r2SCAN+rVV10 run on C18H12FeN5O3 (space group P21) finished: average volume per atom = 9.8 Å^3/atom
r²SCAN run on rhombohedral Ti14W4B4C17 (space group R-3m) finished: average volume per atom = 9.8 Å^3/atom
r²SCAN run on monoclinic Sr2YHfO6 (strontium yttrium hafnium oxide) (space group P2_1/c) finished: average volume per atom = 14.7 Å^3/atom
rVV10 run on monoclinic C4HClN2S2 (space group P2_1/c), at p = 1 GPa finished: average volume per atom = 14.9 Å^3/atom; vs experimental value: C4HClN2S2 (P21/c) at ambient pressure: volume = 16.40 Å³/atom (100 K, diffraction)
r²SCAN run on orthorhombic Hf3PtN (hafnium platinum nitride) (space group Cmcm) finished: average volume per atom = 16.5 Å^3/atom
r²SCAN run on hexagonal Ca6MnN5 (calcium manganese nitride) (space group P6_3/mcm) finished: average volume per atom = 17.0 Å^3/atom
r²SCAN run on Ga9Al7O24 (space group R3) finished: average volume per atom = 9.1 Å^3/atom
HISS run on SiC (space group Ama2) finished: average volume per atom = 10.9 Å^3/atom; vs experimental value: SiC (24-layer polytype, R3m): volume = 10.37 Å³/atom (diffraction)
r²SCAN run on tetragonal Mn-Rh-Ir compound MnRh14Ir (space group P4/mmm) finished: average volume per atom = 13.8 Å^3/atom
r2SCAN+D3(BJ) run on Ga2Bi2SeS (space group Cm), 1 + 1 superlattice finished: average volume per atom = 27.9 Å^3/atom
HSE run on orthorhombic Zr-Ti-Hg compound Zr2Ti2Hg (space group Cmmm) finished: average volume per atom = 20.2 Å^3/atom
AM05 run on beta-HgS (space group F-43m), +1.2% uniaxial strain along [110] finished: average volume per atom = 26.3 Å^3/atom; vs experimental value: unstrained HgS (F-43m): volume = 25.05 Å³/atom (diffraction)
r²SCAN run on tetragonal Ti-Ta-Ir compound Ti2TaIr (space group P4_2/mmc) finished: average volume per atom = 16.1 Å^3/atom
r²SCAN run on orthorhombic Cu-Ni-Al compound CuNi3Al4 (space group Cmmm) finished: average volume per atom = 12.0 Å^3/atom
r²SCAN run on Mg4Sn3 (space group Immm) finished: average volume per atom = 23.3 Å^3/atom
r²SCAN run on cubic W-Cr compound WCr2 (space group Fd-3m) finished: average volume per atom = 12.9 Å^3/atom
HSE run on orthorhombic Ga2B2NAs3 (space group Amm2) finished: average volume per atom = 15.4 Å^3/atom
r2SCAN+U run on tetragonal Sr2CoTiO6 (strontium cobalt titanium oxide) (space group P4/mmm) finished: average volume per atom = 11.6 Å^3/atom
r²SCAN run on orthorhombic NbMoB (niobium molybdenum boride) (space group Cmcm) finished: average volume per atom = 12.9 Å^3/atom
r²SCAN run on La2InGa2 (space group Cmmm) finished: average volume per atom = 26.5 Å^3/atom
r²SCAN run on GeN (space group Cmc21) finished: average volume per atom = 14.9 Å^3/atom
r2SCAN+rVV10 run on rhombohedral MoV2S6 (molybdenum vanadium sulfide) (space group R-3) finished: average volume per atom = 17.4 Å^3/atom
r2SCAN+rVV10 run on monoclinic Hg2OsCl8 (mercury osmium chloride) (space group C2/m) finished: average volume per atom = 26.9 Å^3/atom
r²SCAN run on Y6SnAs2S3 (space group C2/m) finished: average volume per atom = 23.9 Å^3/atom